## rock-salt TlBr
PBEsol results
mean linear thermal expansion coefficient at 300 K: 33.56 10⁻⁶/K
mean Grüneisen parameter at 300 K: 1.841
heat capacity at constant pressure at 300 K: 52.30 J/(mol K)
entropy at 298.15 K: 121.18 J/(mol K)
expt.: TlBr (Pm-3m): Grüneisen parameter = 2.76, heat capacity = 12.07 cal/(mol K) (298.15 K), standard entropy = 28.6 cal/(mol K) (298.15 K); TlBr (cubic, Pm-3m): linear thermal expansion coefficient = 51 10⁻⁶/K (single crystal)

## rock-salt NaF (Fm-3m, cubic)
PBEsol results
mean linear thermal expansion coefficient at 300 K: 31.67 10⁻⁶/K
mean Grüneisen parameter at 300 K: 1.567
heat capacity at constant pressure at 300 K: 47.20 J/(mol K)
entropy at 298.15 K: 51.24 J/(mol K)
expt.: linear thermal expansion coefficient = 36 10⁻⁶/K (NaCl type), Grüneisen parameter = 1.72 (298.15 K, thermodynamic), heat capacity = 46.8 J/(mol K) (298 K), standard entropy = 51.2 J/(mol K) (cubic, 298 K)

## AlB2-type ZrB2 (P6/mmm, hexagonal)
PBEsol results
mean linear thermal expansion coefficient at 300 K: 4.653 10⁻⁶/K
mean Grüneisen parameter at 300 K: 1.329
heat capacity at constant pressure at 300 K: 48.18 J/(mol K)
entropy at 298.15 K: 34.92 J/(mol K)
expt.: linear thermal expansion coefficient = 6.8 10⁻⁶/K (hexagonal, 298 to 1273 K), heat capacity = 11.53 cal/(mol K) (single crystal, 298.15 K), standard entropy = 35.9 J/(mol K) (298 K)

## ordered AlAs0.25P0.75 (P-43m, cubic)
PET-OMAD-S (machine-learned potential) results
mean linear thermal expansion coefficient at 300 K: 2.950 10⁻⁶/K
mean Grüneisen parameter at 300 K: 0.419
heat capacity at constant pressure at 300 K: 42.24 J/(mol K)
entropy at 298.15 K: 46.44 J/(mol K)

## KTaO3 (Pm-3m), at 4 GPa
PBEsol results
mean linear thermal expansion coefficient at 300 K: 4.389 10⁻⁶/K
mean Grüneisen parameter at 300 K: 1.097
heat capacity at constant pressure at 300 K: 100.45 J/(mol K)
entropy at 298.15 K: 107.10 J/(mol K)
expt.: KTaO3 (Pm-3m) at ambient pressure: heat capacity = 100 J/(mol K) (powder, 303.15 K, differential scanning calorimetry); KTaO3 (cubic perovskite, Pm-3m) at ambient pressure: linear thermal expansion coefficient = 6.7 10⁻⁶/K (single crystal), Grüneisen parameter = 1.4 (298 K)

## Al3BP4 (P-43m)
PET-OMAD-S (machine-learned potential) results
mean linear thermal expansion coefficient at 300 K: 3.344 10⁻⁶/K
mean Grüneisen parameter at 300 K: 0.529
heat capacity at constant pressure at 300 K: 159.12 J/(mol K)
entropy at 298.15 K: 154.88 J/(mol K)

## fcc Pd
PET-OMAD-S (machine-learned potential) results
mean linear thermal expansion coefficient at 300 K: 13.02 10⁻⁶/K
mean Grüneisen parameter at 300 K: 2.955
heat capacity at constant pressure at 300 K: 24.65 J/(mol K)
entropy at 298.15 K: 35.52 J/(mol K)
expt.: linear thermal expansion coefficient = 11.8 10⁻⁶/K (fcc, 293 K), Grüneisen parameter = 2.23 (fcc), heat capacity = 26 J/(mol K) (298.15 K, evaluated compilation), standard entropy = 8.9 cal/(mol K) (298 K)

## HfTiC2 (P4/mmm)
PBEsol results
mean linear thermal expansion coefficient at 300 K: 5.942 10⁻⁶/K
mean Grüneisen parameter at 300 K: 1.671
heat capacity at constant pressure at 300 K: 73.72 J/(mol K)
entropy at 298.15 K: 65.20 J/(mol K)

## zinc-blende GaP (F-43m)
PBEsol results
mean linear thermal expansion coefficient at 300 K: 4.879 10⁻⁶/K
mean Grüneisen parameter at 300 K: 0.691
heat capacity at constant pressure at 300 K: 43.74 J/(mol K)
entropy at 298.15 K: 52.56 J/(mol K)
expt.: linear thermal expansion coefficient = 4.7 10⁻⁶/K (298 K), Grüneisen parameter = 0.76 (high-temperature value, thermal expansion), heat capacity = 43.903 J/(mol K) (zincblende, 300 K), standard entropy = 12.5 cal/(mol K) (298 K)

## rock-salt RbBr (Fm-3m, cubic)
PET-OMAD-S (machine-learned potential) results
mean linear thermal expansion coefficient at 300 K: 43.66 10⁻⁶/K
mean Grüneisen parameter at 300 K: 1.676
heat capacity at constant pressure at 300 K: 52.66 J/(mol K)
entropy at 298.15 K: 108.86 J/(mol K)
expt.: linear thermal expansion coefficient = 37.5 10⁻⁶/K (295 K), Grüneisen parameter = 1.42 (NaCl structure, from thermal data), heat capacity = 52.8 J/(mol K) (298.15 K, evaluated compilation), standard entropy = 108.3 J/(mol K) (298.2 K, heat capacity integration)

## Ru2 Sc1 Zr1 (P4/mmm, tetragonal)
PBEsol results
mean linear thermal expansion coefficient at 300 K: 7.367 10⁻⁶/K
mean Grüneisen parameter at 300 K: 1.675
heat capacity at constant pressure at 300 K: 95.52 J/(mol K)
entropy at 298.15 K: 122.36 J/(mol K)

## rock-salt CsF
LDA results
mean linear thermal expansion coefficient at 300 K: 25.33 10⁻⁶/K
mean Grüneisen parameter at 300 K: 1.605
heat capacity at constant pressure at 300 K: 50.08 J/(mol K)
entropy at 298.15 K: 87.96 J/(mol K)
expt.: linear thermal expansion coefficient = 31.7 10⁻⁶/K (B1, 303 to 348 K), Grüneisen parameter = 1.49 (NaCl structure, 298 K, thermal expansion data), heat capacity = 51.1 J/(mol K) (298 K), standard entropy = 93 J/(mol K) (298 K)

## Ag4 As1 Mg4 Sb3 (P-43m, cubic)
PBEsol results
mean linear thermal expansion coefficient at 300 K: 16.82 10⁻⁶/K
mean Grüneisen parameter at 300 K: 1.912
heat capacity at constant pressure at 300 K: 297.1 J/(mol K)
entropy at 298.15 K: 472.8 J/(mol K)

## W (Im-3m)
PBEsol results
mean linear thermal expansion coefficient at 300 K: 4.403 10⁻⁶/K
mean Grüneisen parameter at 300 K: 1.700
heat capacity at constant pressure at 300 K: 24.18 J/(mol K)
entropy at 298.15 K: 32.95 J/(mol K)
expt.: linear thermal expansion coefficient = 4.5 10⁻⁶/K (bcc, wire), Grüneisen parameter = 1.62 (bcc, 298 K, from expansion, compressibility and heat capacity), heat capacity = 24.6 J/(mol K) (bcc, 293 K), standard entropy = 33.5 J/(mol K) (bcc, 298 K)

## Li (Fm-3m)
PBEsol results
mean linear thermal expansion coefficient at 300 K: 37.40 10⁻⁶/K
mean Grüneisen parameter at 300 K: 0.829
heat capacity at constant pressure at 300 K: 23.49 J/(mol K)
entropy at 298.15 K: 26.23 J/(mol K)
expt.: Li (Im-3m): Grüneisen parameter = 0.81, heat capacity = 24.8 J/(mol K) (298.15 K, evaluated compilation), standard entropy = 29.12 J/(mol K) (298.15 K); Li (bcc, Im-3m): linear thermal expansion coefficient = 46 10⁻⁶/K (300 K)

## Al3 Cu1 (Pm-3m, cubic)
PBEsol results
mean linear thermal expansion coefficient at 300 K: 20.91 10⁻⁶/K
mean Grüneisen parameter at 300 K: 2.423
heat capacity at constant pressure at 300 K: 96.84 J/(mol K)
entropy at 298.15 K: 124.56 J/(mol K)